| formula | space group | system | theory | remark | result | measured |
|---|---|---|---|---|---|---|
| amorphous Ge8Te27Se65 (at.%) | - | - | r2SCAN+rVV10 | a learned potential made the glass | density 4.71 g/cm³ | - |
| monoclinic Ca2GeSnTe4 | P2/m | - | HSE06 hybrid DFT | - | density 5.179 g/cm³; nearest-neighbor distance averaged over all atoms 3.115 Å; cell length a 7.705 Å; b-axis length 4.444 Å; c 7.757 Å; β (conventional cell) 109.3 ° | - |
| tetragonal BiLiS2 | I4_1/amd | - | r2SCAN+rVV10 | - | density 5.46 g/cm³; decomposition energy (negative if stable) 13 meV/atom; cohesive energy Ec 3.42 eV per atom | - |
| orthorhombic AlGeMnO5 | Pnnm | - | r2SCAN+U | - | density 4.00 g/cm³; decomposition energy (negative if stable) -5 meV/atom | - |
| amorphous (ZnO)0.56(GeO2)0.3(SnO2)0.14 | - | - | r2SCAN+rVV10 | a learned potential made the glass | density 5.39 g/cm³ | - |
| Nb2Cr | I4/mmm | - | r2SCAN meta-GGA | - | density 8.28 g/cm³ | - |
| trigonal Br3H2ISc2 | P3m1 | - | HSE06+D3 | - | density 4.567 g/cm³; nearest-neighbor distance averaged over all atoms 2.454 Å; cell length a 3.640 Å; c 14.53 Å; average I-site bond length (6 nearest neighbors) 2.920 Å | - |
| TiNi8Ga3 | P2/m | - | r2SCAN meta-GGA | - | density 8.78 g/cm³; decomposition energy (negative if stable) 10 meV/atom; cohesive energy Ec 4.59 eV per atom; Fermi-level density of states 0.37 per eV per atom | - |
| calcite-type VBO3 | R-3c | - | r2SCAN+U | - | density 4.05 g/cm³; decomposition energy (negative if stable) -41 meV/atom | - |
| hexagonal cobalt monogermanide (CoGe) | P-62m | - | r2SCAN meta-GGA | - | density 8.10 g/cm³; cohesive energy Ec 4.36 eV per atom; Fermi-level density of states 0.272 per eV per atom | CoGe (Ni3Sn4 type, C2/m): density = 8.24 g/cm³ (pycnometric) |
| BiPtO4 | P2/c | - | r2SCAN+rVV10 | - | density 10.26 g/cm³; decomposition energy (negative if stable) 140 meV/atom; cohesive energy Ec 4.21 eV per atom; Fermi-level density of states 0.30 per eV per atom | - |
| orthorhombic Ag2HfSeTe2 | Cmc2_1 | - | r2SCAN meta-GGA | - | density 7.681 g/cm³; nearest-neighbor distance averaged over all atoms 2.686 Å; cell length a 13.63 Å; b-axis length 6.901 Å; c 6.698 Å; average Hf-site bond length (4 nearest neighbors) 2.735 Å | - |
| SiS2-type beryllium dichloride | - | - | r2SCAN+D3(BJ) | - | density 2.049 g/cm³; nearest-neighbor distance averaged over all atoms 2.026 Å; b-axis length 9.684 Å; c 5.201 Å; average Cl-site bond length (2 nearest neighbors) 2.026 Å | density = 1.899 g/cm³ (α' (metastable, orthorhombic body-centred, SiS2 type)), a = 5.285, b = 9.807, c = 5.227 Å (diffraction, on the paper's own axes) |
| lithium niobite (LiNbO2) | - | - | r2SCAN meta-GGA | - | density 5.75 g/cm³; decomposition energy (negative if stable) -117 meV/atom; cohesive energy Ec 6.02 eV per atom | - |
| monoclinic Bi2Ca2O2Se3 | C2/m | - | r2SCAN meta-GGA | - | density 6.13 g/cm³; decomposition energy (negative if stable) 17 meV/atom; cohesive energy Ec 4.10 eV per atom | - |
| Y5Au2Si2 | Cmce | - | r2SCAN meta-GGA | - | density 6.84 g/cm³; decomposition energy (negative if stable) 34 meV/atom; cohesive energy Ec 4.93 eV per atom; Fermi-level density of states 0.71 per eV per atom | - |
| monoclinic IrSSi | P2_1/c | - | r2SCAN+rVV10 | - | density 8.95 g/cm³; decomposition energy (negative if stable) 73 meV/atom; cohesive energy Ec 5.81 eV per atom | - |
| rhombohedral BCPSi | R3m | - | r2SCAN meta-GGA | - | density 3.02 g/cm³; decomposition energy (negative if stable) 117 meV/atom; cohesive energy Ec 5.74 eV per atom | - |
| tetragonal Ag2Ca2Zn | P4/mbm | - | r2SCAN meta-GGA | - | density 4.99 g/cm³ | - |
| tetragonal NiPd4Pt4 | I4/mmm | - | r2SCAN meta-GGA | - | density 15.9 g/cm³ | - |
| hexagonal Pt3Rh | P-6m2 | - | r2SCAN meta-GGA | - | density 19.10 g/cm³; nearest-neighbor distance averaged over all atoms 2.735 Å; cell length a 2.751 Å; c 9.124 Å; average Rh-site bond length (12 nearest neighbors) 2.741 Å | - |
| tetragonal ordered Ta0.5Nb0.5O2 | I4_1 | - | r2SCAN meta-GGA | - | density 8.00 g/cm³; decomposition energy (negative if stable) 47 meV/atom; cohesive energy Ec 7.13 eV per atom | - |
| BaAu2NbS4 | I4/mmm | - | r2SCAN meta-GGA | - | density 5.59 g/cm³; decomposition energy (negative if stable) 188 meV/atom; cohesive energy Ec 4.36 eV per atom; Fermi-level density of states 0.05 per eV per atom | - |
| tetragonal BaGa26O5Ti10 | I4/mmm | - | r2SCAN meta-GGA | - | density 6.63 g/cm³; decomposition energy (negative if stable) 79 meV/atom; cohesive energy Ec 4.13 eV per atom; Fermi-level density of states 0.30 per eV per atom | - |
| tetragonal Al5CuNb2 | P4/mmm | - | r2SCAN meta-GGA | - | density 5.12 g/cm³; decomposition energy (negative if stable) 157 meV/atom; cohesive energy Ec 4.64 eV per atom; Fermi-level density of states 0.60 per eV per atom | - |
| amorphous Co89P11 (at.%) | - | - | r2SCAN meta-GGA | a learned potential made the glass | density 8.479 g/cm³; ⟨CN⟩ 12.39; mean bond distance 2.497 Å; ΔEf 0.001 eV per atom | - |
| orthorhombic iron monoxide (FeO) | Immm | - | r2SCAN+U | - | density 5.84 g/cm³ | FeO (wüstite, Fm-3m): density = 5.7 g/cm³ |
| orthorhombic BaGe2Ni | Cmcm | - | r2SCAN meta-GGA | - | density 6.511 g/cm³; nearest-neighbor distance averaged over all atoms 2.650 Å; cell length a 4.652 Å; b-axis length 17.54 Å; c 4.267 Å; average Ba-site bond length (15 nearest neighbors) 3.414 Å | - |
| orthorhombic S2Sc2Se | Fdd2 | nonmagnetic calculation | r2SCAN+rVV10 | - | density 3.53 g/cm³; cohesive energy Ec 5.57 eV per atom | - |
| amorphous W77Cu23 | - | - | r2SCAN meta-GGA | a learned potential made the glass; some cells are partly ordered | density 16.9 g/cm³ | - |
| TiTa5C6 | C2/m | - | r2SCAN meta-GGA | - | density 12.94 g/cm³; decomposition energy (negative if stable) 0 meV/atom; cohesive energy Ec 8.29 eV per atom; Fermi-level density of states 0.31 per eV per atom | - |
| amorphous (SnO2)0.543(ZnO)0.37(Al2O3)0.087 | - | - | r2SCAN+rVV10 | a learned potential made the glass | density 5.912 g/cm³; E 120.313 GPa; average cation coordination 5.184; mean bond distance 2.012 Å; ΔEf -1.920 eV per atom | - |